Calculated properties

DFT (PBEsol) run on AlInAsSb in No. 160 finished: mean atomic volume = 22.8 Å^3/atom
DFT (r2SCAN) run on barium metaantimonate (BaSb2O6) in No. 162 (remark: doubtful) finished: directionally averaged hole effective mass (harmonic mean) = 2.427 m0
hybrid DFT (HSE06) run on germanium(II) telluride (GeTe) in No. 36 finished: calculated energy band gap = 0.69 eV [expt.: GeTe (amorphous): optical gap 0.7 eV (amorphous)]
PBE+D3(BJ) run on Ga2SeS in R3m, sheet, 1 layer finished: cleavage energy Ecl = 0.29 J m-2
hybrid DFT (HSE06) run on PuAsSe in No. 129 finished: largest atom-resolved magnetic moment = 4.79 μ_B, magnetization = 0.00 T, magnetic energy difference ΔE = E_other − EFM (lowest-energy other order) = -12 meV per magnetic atom
hybrid DFT (HSE06) run on cubic calcium difluoride, pressure: 2 GPa finished: calculated direct band gap = 9.906 eV [expt.: CaF2 (Fm-3m) at ambient pressure: smallest direct gap 12.1 eV (far-UV reflectance)]
DFT (r2SCAN) run on Zr3Sc3N2S4 in No. 156 finished: rigidity modulus = 108 GPa, tensile modulus = 261 GPa
DFT (r2SCAN) run on Zr2CN in R-3m finished: density ρ = 6.88 g cm⁻³, cohesive energy Ec = 7.47 eV/atom, DOS at EF = 0.25 per eV per atom
PET-OMAD-S (machine-learned potential) run on Sn in P63/mmc finished: elastic stiffness c44 = 15.55 GPa, isotropic Poisson ratio (VRH) = 0.316, empirically estimated Vickers hardness = 2.623 GPa, longitudinal sound velocity vl (polycrystalline) = 3.373 km s⁻¹, shear sound speed (polycrystalline) = 1.751 km s⁻¹, elastic Debye temperature θD = 178.7 K [expt.: Sn (I41/amd): Poisson's ratio 0.33 (293 K, annealed), Vickers hardness 5 kgf/mm², or 0.049 GPa; Sn (phase not stated): longitudinal speed of sound 3.32 km/s (plate (bulk) velocity), Debye temperature 200 K (low-temperature limit); Sn (β-Sn (white), I41/amd): transverse speed of sound 1650 m/s (293 K)]
GW (G0W0@PBEsol) run on hexagonal trilithium antimonide in No. 194 finished: calculated direct band gap = 2.534 eV [expt.: Li3Sb (Fm-3m): smallest direct gap 3.1 eV (film, optical)]
DFT (r2SCAN) run on orthorhombic cadmium diphosphide finished: rigidity modulus = 30 GPa, tensile modulus = 78 GPa
r2SCAN+rVV10 run on AlAu7AgCu2O2 in No. 156 finished: density ρ = 14.67 g cm⁻³, DOS at EF = 0.204 per eV per atom